| Formula | Symmetry | System | Functional | Calculated band gap [eV] | experimental value |
|---|---|---|---|---|---|
| NaAsSe2 | Pbca | on the r2SCAN+rVV10 structure | PBEsol-1/2 | 1.71 | NaAsSe2 (Pc): band gap = 1.75 eV (powder, optical absorption edge) |
| AgFeV$_2$O$_7$ | P-1 | - | HSE06 hybrid DFT | 2.73 | - |